First-principles data

Measurements on MgB2O(OH)6 (pinnoite, P42) find a density of 2.3 g/cm³. Within r2SCAN, MgB2O(OH)6 in P42/n is found to have a shear modulus of 40.2 GPa, a Young's modulus of 97.6 GPa, a Poisson ratio of 0.21, a density of 2.32 g/cm³, a hydrostatic bulk modulus of 56.6 GPa and a universal anisotropy index of 0.70.

Within r²SCAN+rVV10, Ca4WSb4O13 in P4/m is found to have a shear modulus of 22 GPa and a Young's modulus of 58 GPa.

Within r2SCAN, Ba2MgAg4Ga3 in P-4m2 is found to have a shear modulus of 9.9 GPa, a Young's modulus of 27.8 GPa, a Poisson ratio of 0.41, a density of 6.49 g/cm³, a hydrostatic bulk modulus of 49.3 GPa and a universal anisotropy index of 5.2.

Bi2S6O21 in P-1 was studied in r2SCAN, where its shear modulus equals 17.7 GPa, its Young's modulus equals 44.8 GPa, its Poisson ratio equals 0.27, its density equals 4.01 g/cm³, its hydrostatic bulk modulus equals 28.7 GPa and its universal anisotropy index equals 1.5.

Within r2SCAN, Ta2PtC in R-3m is found to have a shear modulus of 82.7 GPa, a Young's modulus of 225 GPa, a Poisson ratio of 0.36, a density of 16.7 g/cm³, a hydrostatic bulk modulus of 267 GPa and a universal anisotropy index of 2.1.

Within r2SCAN, Y2NiRu in Fm-3m is found to have a shear modulus of 48.7 GPa, a Young's modulus of 126 GPa, a Poisson ratio of 0.29, a density of 7.20 g/cm³, a hydrostatic bulk modulus of 100 GPa and a universal anisotropy index of 0.06.

Experimentally, EuMnO3 (Pnma) has a bulk modulus of 170 GPa (orthorhombic perovskite, 300 K, synchrotron powder XRD in diamond anvil cell). Within r²SCAN+U, EuMnO3 in Pnma is found to have a shear modulus of 78.4 GPa, a Young's modulus of 205 GPa, a Poisson ratio of 0.31, a density of 7.44 g/cm³, a hydrostatic bulk modulus of 175 GPa and a universal anisotropy index of 0.27.

SrCa2RhO5 in Immm was studied in r2SCAN, where its shear modulus equals 65.5 GPa, its Young's modulus equals 169 GPa, its Poisson ratio equals 0.29, its density equals 4.87 g/cm³, its hydrostatic bulk modulus equals 134 GPa and its universal anisotropy index equals 2.0.

Within r2SCAN, Ti2WRh9 in P4/mmm is found to have a shear modulus of 158 GPa, a Young's modulus of 397 GPa, a Poisson ratio of 0.25, a density of 11.9 g/cm³, a hydrostatic bulk modulus of 269 GPa and a universal anisotropy index of 0.34.

ZrW2O8 in P-3m1 was studied in r2SCAN, where its shear modulus equals 10 GPa and its Young's modulus equals 27 GPa.

Within r²SCAN+rVV10, GaSi2As in I-42d is found to have a shear modulus of 56 GPa and a Young's modulus of 135 GPa.

Bi2Cu5B4O14 in P-1 was studied in r²SCAN+U, where its shear modulus equals 34 GPa and its Young's modulus equals 88 GPa.

Sc3PtAl3Si2 in P-62m was studied in r2SCAN, where its shear modulus equals 80.2 GPa, its Young's modulus equals 197 GPa, its Poisson ratio equals 0.23, its density equals 5.04 g/cm³, its hydrostatic bulk modulus equals 119 GPa and its universal anisotropy index equals 0.22.

Sc4Ga2O in P21/m was studied in r2SCAN, where its shear modulus equals 39.7 GPa, its Young's modulus equals 101 GPa, its Poisson ratio equals 0.28, its density equals 4.11 g/cm³, its hydrostatic bulk modulus equals 75.5 GPa and its universal anisotropy index equals 2.1.

Within r2SCAN, ordered CdSn0.5Ge0.5P2 in I-4 is found to have a shear modulus of 35 GPa and a Young's modulus of 89 GPa.

Sc4Pd5Ag in P4/mmm was studied in r2SCAN, where its shear modulus equals 27.0 GPa, its Young's modulus equals 75.3 GPa, its Poisson ratio equals 0.39, its density equals 7.82 g/cm³, its hydrostatic bulk modulus equals 113 GPa and its universal anisotropy index equals 5.6.

Within r2SCAN, BaTh2GeNb2O12 in C2/c is found to have a shear modulus of 51 GPa and a Young's modulus of 136 GPa.

Within r2SCAN, La7GdO12 in I212121 is found to have a shear modulus of 43.9 GPa, a Young's modulus of 118 GPa, a Poisson ratio of 0.34, a density of 6.08 g/cm³, a hydrostatic bulk modulus of 121 GPa and a universal anisotropy index of 0.17.

Sr3Ag2Fe2O5S2 in I4/mmm was studied in r2SCAN, where its shear modulus equals 47.9 GPa, its Young's modulus equals 123 GPa, its Poisson ratio equals 0.29, its density equals 5.64 g/cm³, its hydrostatic bulk modulus equals 93.0 GPa and its universal anisotropy index equals 0.73.

Within r2SCAN, Mn5Ni5Ga2 in Amm2 is found to have a shear modulus of 67 GPa and a Young's modulus of 172 GPa.

TiNb3C3 in Pm-3m was studied in r2SCAN, where its shear modulus equals 92 GPa and its Young's modulus equals 248 GPa.

Within r2SCAN, Hf2ZnIn in P4/mmm is found to have a shear modulus of 47.7 GPa, a Young's modulus of 125 GPa, a Poisson ratio of 0.31, a density of 11.4 g/cm³, a hydrostatic bulk modulus of 111 GPa and a universal anisotropy index of 0.77.

buetschliite-type K2Mn(SeO3)2 was studied in r²SCAN+U, where its shear modulus equals 25.5 GPa, its Young's modulus equals 66.1 GPa, its Poisson ratio equals 0.30, its density equals 3.78 g/cm³, its hydrostatic bulk modulus equals 52.3 GPa and its universal anisotropy index equals 1.5.

Within r2SCAN, Ti2Cr4Si5 in Ibam is found to have a shear modulus of 133 GPa, a Young's modulus of 313 GPa, a Poisson ratio of 0.17, a density of 5.28 g/cm³, a hydrostatic bulk modulus of 160 GPa and a universal anisotropy index of 0.09.

Within r2SCAN, PtSc2ZrO6 in Cmmm is found to have a shear modulus of 79 GPa and a Young's modulus of 211 GPa.

Ho2GaSe in Cmcm was studied in r2SCAN, where its shear modulus equals 53 GPa and its Young's modulus equals 130 GPa.

HfTaNb14 in Cmmm was studied in r2SCAN, where its shear modulus equals 25 GPa and its Young's modulus equals 71 GPa.

Ca2Ru2Si2C in C2/m was studied in r2SCAN, where its shear modulus equals 61.5 GPa, its Young's modulus equals 152 GPa, its Poisson ratio equals 0.24, its density equals 4.80 g/cm³, its hydrostatic bulk modulus equals 95.7 GPa and its universal anisotropy index equals 0.39.

Within r2SCAN, FePd23Sb12Te12 in R3 is found to have a shear modulus of 28 GPa and a Young's modulus of 77 GPa.

Within r2SCAN, ordered Sc3.5In1.5N in Cmmm is found to have a shear modulus of 67.7 GPa, a Young's modulus of 165 GPa, a Poisson ratio of 0.22, a density of 5.11 g/cm³, a hydrostatic bulk modulus of 96.8 GPa and a universal anisotropy index of 0.15.

Sr3AlO4F in I4/mcm was studied in r2SCAN, where its shear modulus equals 61.3 GPa, its Young's modulus equals 153 GPa, its Poisson ratio equals 0.25, its density equals 4.87 g/cm³, its hydrostatic bulk modulus equals 99.7 GPa and its universal anisotropy index equals 0.18.

Sr2Au3Al4Sn in P-4m2 was studied in r2SCAN, where its shear modulus equals 31.4 GPa, its Young's modulus equals 82.9 GPa, its Poisson ratio equals 0.32, its density equals 7.52 g/cm³, its hydrostatic bulk modulus equals 76.5 GPa and its universal anisotropy index equals 0.21.